* orthorhombic LiGdTi2O6 (Pmn2_1, #31): r²SCAN+U volume 11.0 Å³/atom
* B1 strontium sulfide: GGA-PBEsol shear modulus (Hill average) 34.59 GPa, Young's modulus (Hill average) 85.28 GPa, elastic constant C11 122.9 GPa, elastic constant C12 18.35 GPa, elastic constant C44 26.08 GPa
* orthorhombic CaSiN2 (calcium silicon nitride) (P2_12_12_1, #19): r2SCAN meta-GGA density 3.35 g/cm³, energy above competing phases 16 meV/atom, cohesive energy 5.51 eV/atom
* (0001)-oriented trigonal Na2Th4P5 surface (P-3m1, #164): r²SCAN+rVV10 surface energy 0.31 J/m2
* hexagonal CoIn (P6/mmm, #191): r2SCAN meta-GGA density 8.13 g/cm³, cohesive energy 3.55 eV/atom, states at Fermi level 0.526 per eV per atom
* double perovskite Cs2AgAsCl6 (Fm-3m, #225): HSE06 hybrid DFT calculated least direct gap 3.25 eV
* tetragonal zirconia, under uniaxial strain of +1% in the [110] direction: DFT-LDA volume 10.9 Å³/atom [experiment: unstrained ZrO2 (P42/nmc): volume = 11.16 Å³/atom (diffraction)]
* tetragonal Cu3AsS4 (I-42m, #121), lattice fixed to that of Cu3SbS4: GGA-PBEsol density of states within about 0.2 eV of the Fermi level 0.277 states/eV per atom
* Sc2PtAg (Fm-3m), wavelength: 633, thickness: 10: GGA-PBEsol least plasma energy over polarisations 5.17 eV, ratio of the second-greatest to the greatest of the three principal plasma energies 1, reflectance at 633 nm 44 %, plasmonic quality −ε1/ε2 at 633 nm 0.30, lightness L* 65, redness a* 11
* orthorhombic AgAuS (Cmcm, #63): GGA-PBEsol formation energy 0.05 eV/atom
* WC-type NbN (P-6m2), -1% uniaxial strain along [11-20]: GGA-PBEsol density of states within about 0.2 eV of the Fermi level 0.115 states/eV per atom, Drude plasma energy (mean over directions) 1.696 eV, resistivity times mean free path, ρλ (mean over directions) 56.75 10⁻¹⁶ Ω m², energy relative to the unstrained cell 1.774 meV/atom, uniaxial stress, positive in tension -5.329 GPa [experiment: NbN (Fm-3m): plasma energy = 10.6 eV (film, ellipsometry)]
* rhombohedral RbLaSe2 (R-3m, #166): HSE06 hybrid DFT calculated least direct gap 3.39 eV